Within HSE06, NiPd(NH3)4(C2O4)2·4H2O (space group I222) is found to have a theoretical band gap of 5.0 eV.
Within optPBE-vdW, B1 aluminum nitride is found to have a theoretical band gap of 4.5 eV. In the lab, AlN (hexagonal) shows a band gap of 6.2 eV (300 K, direct).
Within HSE06, GaO3Si (space group I41/a) is found to have a theoretical band gap of 4.4 eV.
Within r²SCAN, Ca2Pt3Y2 (space group R-3m) is found to have a theoretical band gap of 0.0 eV.
CaMnIn4Se8 (space group R3m) was studied in HSE06, where its theoretical band gap equals 0.1 eV.
Ta3Ti2CN4 (space group P-6m2) (on the lattice of Ta3V2CN4) was studied in LDA, where its theoretical band gap equals 0.0 eV.
Within HSE06, Ti2GeC (space group R-3m) is found to have a theoretical band gap of 0.0 eV. Experiment gives Ti2GeC (MAX phase) a band gap of 0 eV (metallic, no gap).
Within r²SCAN, CGaMnY2 (space group P4/mmm) is found to have a theoretical band gap of 0.0 eV.
Cl7Mn2Tl2 (space group C2/m) was studied in HSE06, where its theoretical band gap equals 0.7 eV.
AgAuS4SiZn (space group I-4) was studied in HSE06, where its theoretical band gap equals 2.4 eV.
Within r²SCAN, BaPbF6 (space group R-3m) (on the lattice of BaMoF6) is found to have a theoretical band gap of 4.0 eV.
Within HSE06, S2SeY4(11-20) surface (space group R-3m) (9.6 Å film) is found to have a theoretical band gap of 0.0 eV.
Mg3O2S (space group C2/m) was studied in r2SCAN+rVV10, where its theoretical band gap equals 3.8 eV.
Within HSE06, CsO8RhS2 (space group P-3) is found to have a theoretical band gap of 4.0 eV.
Within r²SCAN, B20InNi21 (space group Pm-3m) is found to have a theoretical band gap of 0.0 eV.
Within HSE06, Cu2Ga2STe3 (space group C2) (+5.4% shear strain between [100] and [010]) is found to have a theoretical band gap of 1.3 eV.
KNp(AsO4)2 (space group C2/m) was studied in r2SCAN+U, where its theoretical band gap equals 1.7 eV.
Bi2O2S (space group P-3m1) was studied in PBEsol0, where its theoretical band gap equals 2.9 eV.
K4MnO8Tl3 (space group C2/m) was studied in HSE06, where its theoretical band gap equals 1.9 eV.
Cd2Al2S2Se3 (space group P-3m1) was studied in LDA, where its theoretical band gap equals 0.6 eV.
Within HSE06, double perovskite tricalcium tungstate is found to have a theoretical band gap of 4.8 eV. In experiments on it, the band gap is 3.6 eV (powder, diffuse reflectance).
F6LiTiTl (space group P312) (+3% biaxial strain in the (0001) plane) was studied in HSE06, where its theoretical band gap equals 5.1 eV.
Within HSE06, PtGaAl4 (space group I41/amd) is found to have a theoretical band gap of 0.0 eV.
AlCu4Sc (space group F-43m) was studied in AM05, where its theoretical band gap equals 0.0 eV.